Crystal, Symmetry, System, Theory, Bulk modulus B_0 [GPa], experiment
Y3Ag2Zn4, #12, -, r²SCAN, 73, -
Mn2TiGa, #225, -, r²SCAN, 86, -
Sc4PdAgZn2, #166, -, r²SCAN, 92, -
Na2SnGe2O6(OH)2, #2, -, r²SCAN, 63, -
DyMg2In3, #65, -, r²SCAN, 56, -
Ag2Zn2Sn, #127, -, r²SCAN, 81, -
HfPd8, #139, -, r²SCAN, 186, -
Y2CuAl, #225, -, HISS, 68, -
CuGeO3, #62, -, r2SCAN+U, 106, CuGeO3 (Pmma): bulk modulus = 40 GPa (energy-dispersive synchrotron X-ray diffraction)
FeGaRh2O6, #7, -, r2SCAN+U, 240, -
Sr2Au2InGa5, #5, at the lattice parameters of Sr2Zn2InGa5, r²SCAN, 76, -
γ-TiAl, -, -, PET-OMat-S (machine-learned potential), 110, "TiAl (γ, P4/mmm): bulk modulus = 110 GPa (298 K)"
fluorite CdF2, Fm-3m, -, AM05, 102, bulk modulus = 106 GPa
PtCu2Au, Pmmm, -, r²SCAN, 183, -
Mn3GeO4, #31, -, r2SCAN+U, 85, -
Na2GeMoN4, #82, -, PBEsol, 76, -
rock salt SnSe, #225, -, r2SCAN+rVV10, 56, "SnSe (alpha-SnSe, GeS type, orthorhombic Pnma): bulk modulus = 31.1 GPa (synchrotron powder XRD in DAC)"
La4PtSe3, #65, -, r2SCAN+rVV10, 71, -
Si2ON2, #36, -, B3LYP, 155, -
FeNi5Al6, Cmmm, -, r²SCAN, 171, -
antiperovskite Ni3CdN, -, -, LDA, 234, -
Ta6MnFe5, #71, -, r²SCAN, 219, -
Hf2ZrTcO, #123, -, PBEsol, 189, -
stillwellite-type PrGeBO5, #144, -, r²SCAN, 148, -
Ba2Au3Al5, Ibam, -, r²SCAN, 68, -
Gd6CrO12, R-3, -, r²SCAN, 148, -
Ni2Al, #225, -, PBEsol, 140, -
HgInGaSe2S2, #5, -, r²SCAN, 36, -
CoRh2Al4, #123, -, r²SCAN, 159, -
NbIrIn, #189, -, PET-OMat-S (machine-learned potential), 181, -
Y3Ag3ZrSe8, R-3m, -, r2SCAN+rVV10, 58, -
VCr2Ir3, Cmmm, -, r²SCAN, 259, -